r2SCAN+rVV10 gives Ag2AuSnTe4 (space group I-42m) a V/N of 31.8 Å^3/atom.

r2SCAN+rVV10 with HSE06 band edges gives S vacancy in Mg2TeS (space group P3m1) (remark: further charges may be stable) a (0/2+) transition level above the valence band of 1.11 eV and a (0/2+) transition level below the conduction band of 1.28 eV.

r2SCAN+rVV10 gives silver ruthenium bromide (Ag2RuBr6) (space group No. 148) a closest Ru–Br contact distance of 2.49 Å and a closest Ag–Br contact distance of 2.79 Å.

DFT (r2SCAN) predicts that CuAsTe (space group No. 12) has a density ρ of 6.05 g cm⁻³.

hybrid DFT (HSE06) gives calcium gallium sulfide (CaGa2S4) (space group No. 70) a calculated minimum direct band gap of 3.97 eV and a bandgap calculated with spin–orbit coupling (SOC) of 3.94 eV. As measured, it has a band gap of 4.2 eV (orthorhombic).

DFT (r2SCAN) predicts that copper phosphide (Cu3P11) (space group No. 8) has an electron occupation of the 3d subshell per copper atom of 9.7, a VBM-referenced center of mass of the occupied Cu 3d partial DOS of -2.92 eV, an electron occupation of the 3p subshell per phosphorus atom of 3.5 and a VBM-referenced center of mass of the occupied P 3p partial DOS of -4.83 eV.

hybrid DFT (HSE06) predicts that MgVF5 (space group C2/c) has a calculated band gap Eg of 3.72 eV.

DFT (r2SCAN) gives calcium iridium oxide (Ca2IrO4) (space group No. 65) a logarithmic derivative of the magnetic moment with respect to volume of 0.07 and a modulus of hydrostatic compression of 106 GPa.

DFT-PBEsol predicts that the Mg-Rh-Ag compound Mg3RhAg2 (space group No. 123) has a formation energy from the elements of -0.32 eV atom⁻¹.

DFT (r2SCAN) gives half-Heusler LiInSn a V/N of 25.2 Å^3/atom. When it is measured, the volume is 24.80 Å³/atom (diffraction).

DFT (r2SCAN) gives the Ni-Ir-Sn compound NiIrSn2 (space group No. 58) an unscreened free-electron (Drude) plasma energy of 5.47 eV, a minimum unscreened plasma energy over polarizations of 4.19 eV, a lowest volume plasmon energy Ep of 15.58 eV, a localised surface plasmon Q factor (−ε1/ε2) for 633 nm light of 0.48, an absorptance averaged over the solar spectrum in the opaque limit of 40 % and a luminous transmittance of a 10 nm thick film of 36 %.

r2SCAN+U gives calcium copper magnesium oxide (CaCuMg14O16) (space group No. 47) a formation energy relative to the convex hull of 44 meV atom⁻¹ and a density ρ of 3.77 g cm⁻³.